Reported measurements

CaMg2 (P63/mmc) by measurement -> bulk modulus 31.5 GPa
TiFe2 (P63/mmc, powder) by measurement -> bulk modulus 193 GPa